First-principles data

| formula | space group | case | experimental value | theory | remark | computed energy gap [eV] |
|---|---|---|---|---|---|---|
| GaAs (gallium monoarsenide) | - | - | band gap = 1.4 eV (zincblende) | GW (G0W0 from r2SCAN) | - | 1.44 |
| KNaAgBi | P21/c | - | - | r2SCAN+rVV10 | - | 0.00 |
| Bi3TeSe2F3 | Cm | - | - | r2SCAN+rVV10 | - | 1.29 |
| w-boron nitride | P63mc | - | BN (h-BN, P63/mmc): band gap = 5.97 eV (approximate) | GW (G0W0 from PBEsol) | - | 6.72 |
| K2TaO3(OH) | Cm | - | - | HSE06 | - | 3.84 |
| In2PSb | R3m | 2 GPa | - | PBEsol+D3(BJ) | - | 0.00 |
| Th2SiAs3 | P-4m2 | - | - | r2SCAN | - | 0.00 |
| AuCu3-type YIn3 | Pm-3m | 6 GPa | YIn3 (Pm-3m) at ambient pressure: band gap = 0 eV (a metal, no gap) | PW91 | - | 0.00 |
| Ho3NSe3 | C2/c | - | - | r2SCAN | 4f levels left out | 1.91 |
| Sr3CdTa8O24 | P-31m | - | - | HSE06 | - | 5.58 |
| fluorite calcium difluoride | - | - | band gap = 11.8 eV (indirect) | HSE06@PBE | - | 9.48 |
| Mg3Hf2Nb2S8 | Cm | - | - | HSE06 | - | 0.65 |